- stannite-type InMn2CuSe4: DFT (r2SCAN) volume 24.7 Å³ per atom
- HfNi2ZnSb2 [I-42d]: DFT (r2SCAN) density 9.27 g/cm³, cohesive energy 4.19 eV/atom, states at Fermi level 0.035 per eV per atom
- TiMo2 [P-3m1]: DFT (r2SCAN) theoretical band gap 0.00 eV
- TaNbCo6 [P-6m2]: PET-OMat-S (machine-learned potential) formation energy -0.21 eV per atom
- Rh2CrTi [#225]: DFT (PBE) volume 14.6 Å³ per atom
- defect chalcopyrite In2CdTe4: DFT (r2SCAN) electron effective mass 0.14 electron masses; vs measured: electron mass 0.15 m_e (approximate, nearly independent of composition across the CdIn2Se4-In2CdTe4 alloys, thermoelectric power)
- Cs2AuF [Cmcm]: r²SCAN+rVV10 theoretical least direct gap 1.84 eV
- ordered LiBiSe1.5S0.5(100) surface [#44], thickness t = 5.6 Å: DFT (LDA) surface electron affinity 4.19 eV
- Bi2SrKO6 [#121]: DFT (r2SCAN) magnetic moment 0.00 μB per atom
- NaBeCrF5 [C2/c]: r²SCAN+U formation energy -3.09 eV per atom
- TcK2H9 [#155]: DFT (r2SCAN) density 1.79 g/cm³, energy above competing phases 20 meV/atom, cohesive energy 2.68 eV/atom
- CaC2-I [I4/mmm]: HSE06@PBE theoretical smallest direct gap 3.752 eV
- Bi3Li2NaS6 [#12], under biaxial strain of +1.5% in the (010) plane: DFT (r2SCAN) lowest optical phonon at the zone centre (negative if imaginary) -68.98 cm⁻¹, mean electronic relative permittivity 8.140, long-wavelength refractive index (mean over directions) 2.853
- NbI2Cl [#2]: r²SCAN+D4 formation energy -0.94 eV per atom
- ordered Mg0.5Zn0.5O [#115], under biaxial strain of -1.6% in the (100) plane: PW91 volume 12.1 Å³ per atom
- YScAlN3 [P3m1]: PET-MAD-S 1.6 (machine-learned potential) lowest optical phonon at the zone centre (negative if imaginary) 151.7 cm⁻¹, mean lattice thermal conductivity at 300 K 5.929 W/(m K), lattice thermal conductivity across the c axis at 300 K 5.643 W/(m K), lattice thermal conductivity along the c axis at 300 K 6.501 W/(m K), mean lattice thermal conductivity at 300 K with a single isotope of each element 5.930 W/(m K)
- Be4ZnS5 [#82], temperature: 300, bands: hse06, carriers: holes, doping: 19: strained cells' levels (r²SCAN, without spin-orbit coupling) holes' deformation potential 1.7 eV
- BaBeSiO4 [P63]: DFT (PBE) volume 13.3 Å³ per atom
- MoCaF6 [#225]: DFT (r2SCAN) volume 18.6 Å³ per atom
- PtAc [#62]: DFT (PBE) density 12.48 g/cm³, energy above competing phases 6 meV/atom, cohesive energy 5.73 eV/atom, states at Fermi level 0.54 per eV per atom
- rhombohedral GaF3: DFT (PBE) theoretical smallest direct gap 4.657 eV; vs measured: band gap 9.8 eV
- AgSCN [#12]: hybrid DFT (HSE06) theoretical band gap 3.21 eV; vs measured: AgSCN (C2/c): band gap 3.4 eV (powder, nanostructure, diffuse reflectance)
- double perovskite WMgBa2O6: hybrid DFT (HSE06) theoretical least direct gap 4.47 eV, density 7.24 g/cm³, energy above competing phases -44 meV/atom
- CaZn2P2 [P-3m1], temperature: 600, doping: 21: a constant relaxation time in r²SCAN with spin-orbit coupling Seebeck coefficient with 10²¹ electrons per cm³ at 600 K from the bands alone -82 μV/K, Seebeck coefficient with 10²¹ holes per cm³ at 600 K from the bands alone 62 μV/K